DFT results

HSE predicts that triclinic AuSbCl6 (P-1) has a calculated E_gap of 1.88 eV.

DFT-LDA predicts that MoWSe4 (P-6m2) has a calculated E_gap of 0.75 eV. When Mo0.5W0.5Se2 (monolayer, P63/mmc) is measured, the optical gap is 1.63 eV (monolayer, 12 K, photoluminescence).